Computed values

At the rev-vdW-DF2 level, WLuN3 [#6] shows an electron effective mass of 0.32 m0.
According to DFT-r2SCAN, NiBi2O4 [#135] has a calculated lowest direct bandgap of 1.49 eV.
At the DFT-PBEsol level, half-Heusler IrTiSb shows a lowest zone-centre optic mode frequency (negative when imaginary) of 194.6 cm⁻¹, an orientationally averaged electronic relative permittivity εr,∞ of 18.02, a long-wavelength refractive index n∞ averaged over polarisation directions of 4.245 and a ne − no of 0.000.
At the DFT-r2SCAN level, Fe3Co [P4/mmm] shows a crystallographic density Dx of 8.23 g/cc, a ΔE vs. competing phases of 4 meV/atom, a cohesive energy of 4.80 eV per atom and a total DOS at the Fermi energy of 0.31 per eV per atom.
According to DFT-r2SCAN, the (10-10) surface of Pr2Zn6Ge3 [P-62m] (ending in Ge over Pr) has a directionally averaged tensile surface stress of 0.1 N/m.
At the r2SCAN+rVV10 level, the Pb(111)/IrSi(010) interface shows an interface separation energy of 1.80 J m-2, a work of adhesion (limited to the metal's work of cohesion) of 0.93 J m-2, a contact angle (CA) of 0 degrees and an interfacial spacing d of 2.30 Å.
According to r2SCAN+rVV10, C2H5Cl3O [#29] (remark: without LO-TO splitting) has a highest phonon wavenumber at q = 0 (without LO–TO splitting) of 3281 cm⁻¹.
According to r2SCAN+rVV10, HgCd3Te4 [P-4m2] has a F_vib(50 K) of 15 meV/atom, a F_vib(100 K) of 6 meV/atom, a F_vib(200 K) of -28 meV/atom, a F_vib(298 K) of -74 meV/atom, a F_vib(600 K) of -258 meV/atom and a F_vib(1000 K) of -563 meV/atom.
At the r2SCAN+rVV10 with HSE06 band edges level, a F atom occupying a Cl lattice site in CdC4N2H4Cl2 [#12] (in equilibrium with the phases into which the crystal would decompose) (remark: further charges may be stable) shows a defect formation energy of the 0 charge state for EF at the valence band edge of 0.40 eV.
At the DFT-r2SCAN level, SnZrSr2O6 [#225] shows a calculated lowest direct energy gap with spin–orbit effects of 5.01 eV.
According to DFT-r2SCAN, Hf3NbRu4 [Pmmm] has a ħω_p (intraband, unscreened) of 4.21 eV, a smallest principal Drude plasma energy ħω_p of 3.20 eV, a lowest volume plasmon energy Ep of 12.98 eV, an absorptance averaged over the solar spectrum in the opaque limit of 45 %, a visible light transmission (VLT) through a 10 nm film of 18 % and a width of the photon-energy range with hyperbolic dispersion of 0.00 eV.
According to DD-RSH-CAM, a Nb atom occupying a Ti lattice site in Ti2In2O7 [#12] (remark: further charges may be stable) has a (+/0) thermodynamic transition level above the valence band edge of 5.08 eV and a donor ionization energy (+/0) of 1.07 eV.
At the DFT-PBEsol level, Sr2GeSe4 [P21/m] shows a highest Γ-point phonon frequency of the simulation cell of 290.7 cm⁻¹.
At the r2SCAN+rVV10 with HSE06 band edges level, C2/c Y2SiO5(10-1) on Fd-3m Ge(111) shows an Ev(film) - Ev(substrate) of -3.49 eV and an Ec(film) - Ec(substrate) of 2.40 eV.
According to r2SCAN+U, rutile MoO2 [#136] has a volume of 12 Å³/atom. In experiments on it, the volume is 11.02 Å³/atom (diffraction).
According to r2SCAN+U, Cr7Ba2O14 [#166] has a barium 5d density of states at the Fermi energy per eV per barium atom of 0.015, a chromium 3d density of states at the Fermi energy per eV per chromium atom of 0.22 and an oxygen 2p density of states at the Fermi energy per eV per oxygen atom of 0.086.
At the r2SCAN+rVV10 level, KYTe2 [R-3m] shows an electron effective mass of 0.50 m0.
According to r2SCAN+rVV10, YbCmTe3 [#63] has a 5s orbital population per Te atom (occupied states) of 1.6, an occupied Te 5s band center relative to the Fermi level of -10.42 eV, a 5p orbital population per Te atom (occupied states) of 4.4 and an occupied Te 5p band center relative to the Fermi level of -1.97 eV.
According to DFT-HSE06, C11H12Cl2 [P-1] has a calculated lowest direct bandgap of 5.28 eV and a calculated band gap in the presence of spin-orbit coupling of 5.17 eV.
At the PET-OMat-S (machine-learned potential) level, Mg3Mn3Se4Te2 [P3m1] (remark: not the ground state) shows a lowest zone-centre optic mode frequency (negative when imaginary) of 20.83 cm⁻¹.
At the DFT-r2SCAN level, Y5ScAg6 [Cmmm] shows an average Bader volume of Y of 17.0 Å3, an average Bader volume of Sc of 13.1 Å3 and an average Bader volume of Ag of 29.9 Å3.
At the PBE0 level, Al on Si's site next to Si on Hf's site in HfSiO4 [I41/amd] (remark: Al_Si–Si_Hf can rearrange into a lower defect) shows an acceptor ionization energy (0/−) of 1.38 eV, a (−/2−) thermodynamic transition level above the valence band edge of 5.99 eV and a (2−/3−) thermodynamic transition level above the valence band edge of 6.34 eV.
At the r2SCAN+rVV10 level, amorphous Si45H39C16 at 2.186 g/cm³ (remark: a learned potential made the glass; the alloy has partly unmixed) shows a harmonic heat capacity at 500 K of 1.14 J/g·K and a harmonic heat capacity at 600 K of 1.22 J/g·K.
At the r2SCAN shifted to the HSE06 gap level, B4C [#8] shows a long-wavelength refractive index of 2.58, an electronic contribution to the dielectric constant of 6.64, a refractive index at 589 nm of 2.66, a birefringence in the long-wavelength limit of 0.051, a birefringence at 589 nm of 0.056 and an Abbe coefficient of 27. As measured, B4C (R-3m) has a refractive index of 3.19 (at 18500 nm).